First-principles data

MgEr2 (space group I4/mmm); r2SCAN; ρλ along the worst axis: 23.2 ×10⁻¹⁶ Ω m²; charge-current spin polarization Pj: -14 %
kononovite (NaMgSO4F); r2SCAN; bulk modulus divided by modulus of rigidity: 1.70; longitudinal elastic wave velocity (vl): 6.37 km/s; shear wave velocity: 3.66 km/s; average sound speed v_avg: 4.06 km/s; Debye temperature (ΘD): 537 K; minimum lattice contribution to the thermal conductivity: 1.5 W/(m K)
In2FeTe4 (space group I-42m); r²SCAN+rVV10; basal-plane hole effective mass: 2.3 m_0; hole effective mass along [001]: 6.4 m_0
NiCa2LiN2 (space group P4_2/mnm); r2SCAN; formation energy per atom: -0.76 eV/atom
AgPoBr4 (space group Cccm); r²SCAN+rVV10; Po–Br nearest-neighbor distance: 2.77 Å; Ag–Br nearest-neighbor distance: 2.87 Å
AgCuRb2H4 (space group Fddd); r2SCAN; density of states effective mass for electrons: 0.67 m_0; effective density of states in the conduction band at 300 K: 1.4e+19 per cm³; CB1–CB2 separation: 0.94 eV; hole eff. mass: 1.7 m_0; valence-band density-of-states effective mass: 5.3 m_0; Nv at 300 K: 3e+20 per cm³
ordered Mg0.5Zn0.5O (space group P-3m1), +0.5% uniaxial strain along [0001]; DD-r²SCANH; theoretical Eg: 4.80 eV; vs experiment: Mg0.5Zn0.5O (alloy, P63mc): band gap 4.5 eV (film)
InCdCaCl5 (space group C2/c); r²SCAN+rVV10; theoretical Eg: 3.50 eV
TlPa7 (space group Fm-3m); r2SCAN; real relative permittivity (n² − k²) at 633 nm: -17; absorptive part ε2 of the complex permittivity for 633 nm light: 37
ordered In0.75Ga0.25Sb (space group P-43m); r²SCAN+rVV10; bulk modulus divided by modulus of rigidity: 1.95; longitudinal elastic wave velocity (vl): 3.77 km/s; shear wave velocity: 2.08 km/s; average sound speed v_avg: 2.32 km/s; Debye temperature (ΘD): 215 K; minimum lattice contribution to the thermal conductivity: 0.43 W/(m K)
Cd2ZnTe2Se (space group Cmc21); r²SCAN+rVV10 shifted to the HSE06 gap; index of refraction along a at a wavelength of 589 nm: 2.94; refractive index along the b axis at 589 nm: 2.92; refractive index along the c axis at 589 nm: 2.95
NaPdS2O8 (space group C2/m); r2SCAN; S–O nearest-neighbor distance: 1.44 Å; Pd–O nearest-neighbor distance: 2.04 Å; Na–O nearest-neighbor distance: 2.37 Å